Crystal  Space group  System  Theory  Remark  Volume [Å3/atom]  experiment
Ni3Ag  I4/mmm  -  MACE-MPA-0 (machine-learned potential)  -  12.6  -
Cs2Al2Sb2O7  P-3m1  -  r²SCAN  -  19.6  -
SnSeTe  P63mc  -  r2SCAN+rVV10  -  29.4  -
Cu2InAlS4  I-42m  uniaxial strain ∥ [001]: -3%  mBEEF  -  19.7  -
V6Rh5Pd  Pm  -  r²SCAN  -  13.6  -
Ca2MgRhO6  R-3  -3.6% biaxial strain in the (0001) plane  r²SCAN  not the ground state  11.0  -
I2O5 (iodine pentoxide)  P21/c  -  r²SCAN  -  15.7  -
Rb2MnI4  I4/mmm  biaxial ε∥ = -2.25%, (001) plane  MACE-MPA-0 (machine-learned potential)  -  43.7  -
Hf3Co2Si3  Cmcm  -  r²SCAN  -  15.0  -
Sr3Zn2P4  C2/m  -  PBEsol  -  22.2  -
TbH3 (terbium trihydride)  C2/m  -  r²SCAN  -  8.8  -
La2Fe3B5  C2  -  r²SCAN  -  13.0  -
CaNiSi2  Cmcm  -  r²SCAN  -  16.7  -
MgSnO3 (magnesium metastannate)  P21/m  biaxial ε∥ = +3%, (001) plane  MACE-MPA-0+D3(BJ) (machine-learned potential)  -  14.2  -
Zr2SnN  R-3m  -  r²SCAN  -  17.5  -
wolframite-type magnesium molybdate  -  -  RPBE  -  11.6  MgMoO4 (C2/m): volume = 13.23 Å³/atom (293 K, diffraction)
V3OF11  P1  -  r2SCAN+U+rVV10  -  12.1  -
Ac3Ni2AlO9  P-3m1  -  r2SCAN+U  -  11.8  -
calcite-type manganese carbonate  -  uniaxial strain ∥ [0001]: -2%  MACE-MPA-0 (machine-learned potential)  -  10.9  unstrained MnCO3 (R-3c): volume = 10.29 Å³/atom (295 K, diffraction)
SrSi0.875Ge0.125O3  C2/c  random alloy  r²SCAN  -  15.0  -
La2PtAl3  R-3m  -  r²SCAN  -  21.2  -
Ti2N2F  I4/mmm  -  r²SCAN  -  10.5  -
CaAuZn4  Cmcm  -  r²SCAN  -  18.3  -
Sr6PbFe4O10Br4Cl2  Pmm2  -  r2SCAN+U  -  19.4  -
K6Au2IBr3  C2  -  r2SCAN+D4  -  37.3  -
Hf2Zr3Ga3  P63/mcm  -  r²SCAN  -  20.1  -
Rh2AuSi  P4/mmm  -  r²SCAN  -  14.2  -
Ge2TeSe6  C2/m  biaxial ε∥ = +1.6%, (010) plane  r2SCAN+rVV10  -  25.3  -
SbSeCl  R3m  -  PET-OMAD-S+D3(BJ) (machine-learned potential)  -  26.2  -
blue gold (AuIn2)  -  uniaxial strain ∥ [110]: +1.5%  HSE06  -  24.0  unstrained AuIn2 (Fm-3m): volume = 22.91 Å³/atom (diffraction)
Zn2SnSe3S  Cm  -  PET-OMat-S (machine-learned potential)  -  25.9  -
Y3CuSe6  P21/m  -  r²SCAN  -  23.2  -